B20 PtAl (space group P213), Sn substituting for Pt, 1 in 16 by r2SCAN+SOC (remark: doubtful: it includes the strain energy of another functional's geometry) => substitution energy 3.89 eV
P3121 BaZnO2(10-10) on P42/mnm MgH2(100) by r2SCAN+rVV10 with HSE06 band edges => valence offset (film less substrate) 0.47 eV, conduction offset (film less substrate) -0.43 eV
In4SnBi (space group Pmmn) by r²SCAN => states at Fermi level with spin-orbit coupling 0.48 per eV per atom
TiRh2Cu (space group Pmmn) by r²SCAN => mean interband ε2 from 800 to 2500 nm 41
alpha-cristobalite GeO2 (space group P41212) by r²SCAN => shear modulus 25.7 GPa, Young's modulus 54.3 GPa, Poisson ratio 0.06, density 3.94 g/cm³, hydrostatic bulk modulus 20.5 GPa, universal anisotropy index 1.6 [lab value: GeO2 (P42/mnm): bulk modulus 247 GPa (powder, diamond-anvil X-ray diffraction); GeO2 (amorphous): Poisson's ratio 0.192; GeO2 (amorphous, vitreous): shear modulus 18.9 GPa (77 K), Young's modulus 43.3 GPa (298 K); GeO2 (phase not stated): density 4.28 g/cm³]
tetragonal AlAu₂GaSe₄ (space group I-4) by r2SCAN+rVV10 => mean electron mass 0.06 electron masses
hexagonal TeY (space group P6₃/mmc) by r2SCAN+rVV10 => elastic constant (C11) 93.8 GPa, elastic constant (C12) 48.0 GPa, elastic constant (C13) 59.8 GPa, elastic constant (C33) 99.8 GPa, elastic constant (C44) 62.0 GPa
triclinic C₂₁H₁₄ClFO₂ (space group P-1) by r2SCAN+rVV10 => electrons per atom (filled shells, C 2p) 2.8, band centre from the valence band top (filled shells, C 2p) -4.71 eV, electrons per atom (filled shells, H 1s) 0.7, band centre from the valence band top (filled shells, H 1s) -5.68 eV, electrons per atom (filled shells, O 2p) 4.5, band centre from the valence band top (filled shells, O 2p) -3.80 eV